| Compound | Space group | System | Theory | Remark | Result | expt. |
|---|---|---|---|---|---|---|
| Ti4ZnC3 | P63/mmc | - | DFT (r2SCAN) | - | mean interband ε″ (800–2500 nm) 37 | - |
| BaCuPTe4 | I-4 | - | DFT (r2SCAN) | - | modulus of rigidity (Hill average) 7.94 GPa; polycrystalline Young's modulus (Hill) 21.44 GPa; C11 40.38 GPa; C12 19.10 GPa; C13 20.58 GPa | - |
| kyanite (Al2SiO5) | P-1 | - | DFT (r2SCAN) | - | average second-order on-site IFC of Al atoms 338 N/m; average second-order on-site IFC of Si atoms 737 N/m; average second-order on-site IFC of O atoms 341 N/m | - |
| Cu8Sn | I4/mmm | - | RPBE | relaxed again to a volume 8% larger than its try's | C adsorption energy (RPBE) 2.98 eV | - |
| Ti3Ru4Al | Pmmm | neutral Ru-on-Al antisite, 32-atom cell, from the pure elements | PET-OMat-S (machine-learned potential) | - | E_form 2.53 eV | - |
| Sc2In3YN6 | P3m1 | - | N12 | - | low-frequency dielectric constant 50.1 | - |
| AgCu2AsTe4 | I-42m | - | r2SCAN+rVV10 | - | reflectivity for light of wavelength 450 nm 36 %; reflectivity for light of wavelength 550 nm 41 %; reflectivity for light of wavelength 633 nm 41 %; reflectivity for light of wavelength 650 nm 40 % | - |
| ordered MgGeAs1.5P0.5 | C2 | hole transport | HSE06 with spin–orbit coupling | - | S at carrier concentration 1e+18 cm⁻³ and T = 600 K 550 uV/K; S at carrier concentration 1e+19 cm⁻³ and T = 600 K 359 uV/K; S at carrier concentration 1e+20 cm⁻³ and T = 600 K 202 uV/K; S at carrier concentration 1e+21 cm⁻³ and T = 600 K 89 uV/K | - |
| Hf2ReRh | P4/mmm | - | DFT-PBEsol | - | density of states within about 0.2 eV of the Fermi energy 0.316 states/eV per atom; modulus of rigidity (Hill average) 92.73 GPa; polycrystalline Young's modulus (Hill) 243.0 GPa; C11 364.9 GPa; C12 150.0 GPa; C13 132.6 GPa | - |
| Sr3Pd4As4 | Immm | - | DFT (r2SCAN) | - | formation energy per atom -0.97 eV per atom | - |
| Sr2Ca6Pd | Fm-3m | - | DFT (r2SCAN) | - | bare conduction-electron plasma energy Ep 3.13 eV; ħω of the lowest plasmon 4.33 eV; spectral width of the transmission window above the plasmon 0.00 eV; plasmonic figure of merit −ε′/ε″ at 633 nm 1.6; solar absorptance αs (opaque) 30 %; VLT (10 nm film) 61 % | - |
| NpB2O6 | C2 | - | r2SCAN+rVV10 | - | Vzz at the B nucleus 2.52 ×10²¹ V/m²; η of the EFG at B 0.41; B quadrupolar coupling constant CQ (absolute value) 2.47 MHz; highest NQR transition frequency for B 1.27 MHz | - |
| AlPO4 | I-4 | hole transport | HSE06 with spin–orbit coupling | The holes are so heavy that they may hop rather than move in bands, which the calculation assumes | maximum PF/τ at room temperature 15 ×10¹⁰ W/(m K² s); maximum PF/τ at 600 K 25 ×10¹⁰ W/(m K² s); maximum PF/τ at 900 K 25 ×10¹⁰ W/(m K² s) | - |
| RhBi4Te | C2/c | - | r2SCAN+rVV10 | - | cell volume per atom 29.1 Å^3/atom | - |
| hcp Dy | P63/mmc | - | AM05 | - | cell volume per atom 30.4 Å^3/atom | volume = 31.52 Å³/atom (diffraction) |
| NiRhSe6 | P-1 | - | DFT (r2SCAN) | - | maximum spin moment within an atomic sphere 0.17 μB | - |